Calculated properties

| crystal | space group | system | theory | volume [Å³/atom] | experimental value |
|---|---|---|---|---|---|
| manganese rhodium germanide (MnRhGe) | Ima2, No. 46 | - | r2SCAN | 14.7 | volume = 14.71 Å³/atom (diffraction) |
| tantalum phosphide | I4_1md, No. 109 | [110] axis strained uniaxially by -1.6% | r2SCAN | 15.6 | - |
| ordered InP0.5As0.5 | P3m1, No. 156 | +1.2% biaxial strain parallel to (0001) | PBEsol | 27.2 | - |
| lithium osmium oxide (Li2OsO5) | Cc, No. 9 | - | r2SCAN | 11.7 | - |
| La8Sb3As2S3 | C2/m, No. 12 | - | r2SCAN | 30.4 | - |
| ordered Hf0.5Ti0.5SeTe | Cm, No. 8 | - | HSE06+D3(BJ) | 24.4 | - |
| strontium iridium chloride (SrIrCl6) | C2/m, No. 12 | - | r²SCAN+rVV10 | 24.8 | - |
| calcium zirconium sulfide (Ca2ZrS4) | Cmmm, No. 65 | - | r²SCAN+rVV10 | 24.7 | - |
| lithium nickel platinum oxide (Li2Ni2PtO6) | C2/m, No. 12 | - | r²SCAN+U | 9.8 | - |
| CsCl-type RhYb | - | - | r2SCAN | 19.0 | - |
| NbPt3 | Pm-3m | - | HSE06 | 15.5 | NbPt3 (P21/m): volume = 15.35 Å³/atom (diffraction) |
| magnesium bismuthide | R-3, No. 148 | - | r2SCAN | 31.6 | - |